Simulation summary

Crystal & Space group & System & Theory & Remark & Result & measured \\
\hline
NbRh & #123 & Na substituting for Nb (NaNb), 1 out of 16 & r2SCAN+rVV10 & doubtful & substitution energy E_sub 2.4 eV & - \\
CdBeS2 & I-42d & Cd vacancy, in the growth that favours it most & r2SCAN with HSE06 band edges & further charges may be stable & formation energy E_f of the defect with charge +4 for a Fermi level at the top of the valence band 0.61 eV; formation energy E_f of the defect with charge +2 for a Fermi level at the top of the valence band 0.79 eV; formation energy E_f of the defect with charge 0 for a Fermi level at the top of the valence band 2.17 eV; formation energy E_f of the defect with charge -1 for a Fermi level at the top of the valence band 3.21 eV; formation energy E_f of the defect with charge -2 for a Fermi level at the top of the valence band 4.62 eV & - \\
Na3As & P63/mmc & C on As's site & r2SCAN with HSE06 band edges & - & charge-state transition level (+2/+1) referenced to the VBM 0.53 eV; charge-state transition level (+2/+1) under the CBM 0.21 eV; charge-state transition level (+1/0) referenced to the VBM 0.69 eV; charge-state transition level (+1/0) under the CBM 0.05 eV & - \\
Sc2AgSn3 & C2/c & - & DFT (r2SCAN) & - & unscreened Drude plasma energy 2.90 eV; smallest principal value of unscreened ħω_p 2.44 eV; lowest plasmon excitation energy 14.21 eV; −Re(ε)/Im(ε) at a wavelength of 633 nm 0.11; absorptance averaged over the solar spectrum in the opaque limit 38 %; daylight transmittance of a 10 nm film 18 % & - \\
hcp Tm & - & - & vdW-DF-cx & - & polycrystalline shear modulus G 32.6 GPa; orientation-averaged Young's modulus 79.8 GPa; isotropic Poisson's ratio 0.226; elastic stiffness c11 92.2 GPa; elastic stiffness c12 27.9 GPa; elastic stiffness c13 25.0 GPa & shear modulus 30.5 GPa (hcp, 300 K), Young's modulus 74 GPa (CRC handbook value), Poisson's ratio 0.217 (hcp), C11 92.5 GPa (ultrasonic velocities at room temperature), C12 33.5 GPa (ultrasonic velocities at room temperature) \\
rhombohedral NaErS2 (0001) grown on cubic CaF2 (111) & - & - & r2SCAN+rVV10 & - & ideal work of separation 0.459 J m-2; minimum interfacial distance 2.38 Å; interface dipole (ID) -0.985 eV & - \\
fluorite-type AuAl2 & - & - & DFT (r2SCAN) & without LO-TO splitting & highest Γ-point phonon frequency 260 cm⁻¹ & - \\
Y5Co2O12 & #1 & - & r2SCAN+U & - & energy separation to the next valence band of the same spin 0.11 eV & - \\
LaPdSn2 & Cmcm & - & DFT (r2SCAN) & - & unit-cell edge length a 4.563 Å; b lattice parameter 19.21 Å; c lattice constant 4.633 Å; density 7.895 g/cc; mean nearest-neighbor separation 2.843 Å & - \\
Sr4Au2In5 & #10 & - & DFT (r2SCAN) & - & 4d-projected local density of states at the Fermi level per eV per strontium atom 0.41; 5d-projected local density of states at the Fermi level per eV per gold atom 0.043; 5s-projected local density of states at the Fermi level per eV per indium atom 0.042; 5p-projected local density of states at the Fermi level per eV per indium atom 0.57 & - \\
Sr18Al17SnSi36 & #160 & - & DFT (r2SCAN) & - & density of states N(E) averaged over approximately EF ± 0.4 eV 0.172 states/eV per atom & - \\
Zn2WO4 & #15 & Al substituting for Zn (AlZn) & hybrid DFT (HSE06) & - & charge-state transition level (+1/0) referenced to the VBM 1.23 eV; charge-state transition level (+1/0) under the CBM 0.64 eV & - \\
MnPdHg & I4mm & (110) surface, slab: large & RPBE & - & ΔE_O (RPBE) 0.90 eV & - \\
interface of AlSb with Al0.375Ga0.625Sb, pseudomorphic on Al0.1875Ga0.8125Sb(001) & - & - & HSE06+SOC & - & conduction-band offset (second layer minus the first layer) -0.138 eV; valence-band offset (first layer minus the second layer) -0.281 eV; calculated Eg(first layer) 1.473 eV; calculated Eg(second layer) 1.055 eV & - \\
NaPtIn5 & #123 & - & DFT (r2SCAN) & - & ε2^inter(0.5 eV) 52; ε2^inter(0.75 eV) 60; ε2^inter(1 eV) 48; ε2^inter(1.25 eV) 43; ε2^inter(1.5 eV) 35; ε2^inter(2 eV) 24 & - \\
shandite-type Rh3Tl2S2 & - & - & DFT (r2SCAN) & - & critical temperature Tc (Coulomb pseudopotential μ* = 0.10) 4.0 K; critical temperature Tc (Coulomb pseudopotential μ* = 0.16) 2.0 K & - \\
Ba2TeSe & #59 & - & r2SCAN+rVV10 & - & slope of Eg versus pressure -52.1 meV/GPa; calculated dE_g/d ln V 1.88 eV; calculated logarithmic volume derivative of the minimum direct bandgap 1.88 eV; bulk modulus B 36.0 GPa & - \\
Sc2CoRh & #225 & - & DFT (r2SCAN) & - & real relative permittivity (n² − k²) at 633 nm -2.2; absorptive part ε2 of the complex permittivity for 633 nm light 21 & - \\
In3O4 & #160 & - & DFT (r2SCAN) & - & ΔEf -1.7 eV atom⁻¹ & - \\
non-crystalline (SiO2)0.695(Al2O3)0.198(CaO)0.108 & - & - & r2SCAN+rVV10 & a learned potential made the glass & average Born effective charge of Al 2.70 e; average Born effective charge of Ca 2.33 e; average Born effective charge of O -1.68 e; average Born effective charge of Si 3.13 e & - \\
ZrMn2CP & #63 & - & DFT (r2SCAN) & - & absolute value of eQV_zz/h at the manganese nucleus 32.0 MHz; highest Mn NQR frequency 9.47 MHz; EFG Vzz (C) -2.06 ×10²¹ V/m²; asymmetry parameter η of the C EFG tensor 0.12; EFG Vzz (P) 3.15 ×10²¹ V/m²; asymmetry parameter η of the P EFG tensor 0.21 & - \\
CaAl2O(BO3)2 & #167 & - & DFT (r2SCAN) & - & E(VB) − E(VB−1) 0.00 eV & - \\
Zr3RhIr2 & Immm & - & DFT (r2SCAN) & - & lightness (L*) 77; CIELAB a* 4; b* (CIELAB color) 3; colour coordinate C* (CIELAB) 5 & - \\
Hf4GaN2 & #194 & - & DFT (r2SCAN) & the magnetic order is undecided & largest local moment 0.07 μ_B; saturation magnetisation μ_0M_s 0.06 T; absolute value of the spin polarization at EF 12 % & - \\
Zr2MoSi2 & #127 & - & PBEsol+DMFT & - & largest long-lived d-shell local moment in the paramagnetic state 0.104 μ_B; maximum instantaneous local moment of a d shell 1.747 μ_B; quasiparticle mass enhancement 1.062 & - \\
Ba2Cu3O5 & Cmmm & - & PET-OMat-S (machine-learned potential) & without LO-TO splitting & highest Γ-point phonon frequency 546 cm⁻¹ & - \\
Sr2AlSiP & #11 & - & r2SCAN+rVV10 & - & slope of Eg versus pressure -19.5 meV/GPa; calculated dE_g/d ln V 0.75 eV; calculated logarithmic volume derivative of the minimum direct bandgap 2.13 eV; bulk modulus B 38.6 GPa & - \\
SrScIrO6 & #149 & T/K = 600 & DFT (r2SCAN) & metallic, and in good metals electrons carry most of the heat; the lattice part leaves out scattering by electrons, so may be too high & lattice thermal conductivity κL 1.7 W/m-K; lattice thermal conductivity without isotope scattering 1.7 W/m-K; lattice thermal conductivity at a crystallite size of 100 nm 1.4 W/m-K; lattice thermal diffusivity αL 0.61 mm²/s; constant-volume heat capacity 2.70 MJ/(m³ K); heat-capacity-weighted anharmonic linewidth-to-frequency ratio in percent 5.3 & - \\
C9H11Cu2N15 & #2 & (0 0 1) facet, outermost layer HN, subsurface N, from the bulk band edges & hybrid DFT (HSE06) & - & conduction band minimum below the vacuum level 3.8 eV & - \\
Cs3RbMg2Br8 & #164 & - & r2SCAN+rVV10 & - & V/N 40 Å3/atom & - \\
Sr2Ir3Al9 & #63 & - & DFT (r2SCAN) & - & resistivity–mean free path product along the worst axis 110 ×10⁻¹⁶ Ω m² & - \\
BaLaAg2O4 & #123 & - & DFT (r2SCAN) & - & shear modulus μ 39 GPa; Young modulus 104 GPa & - \\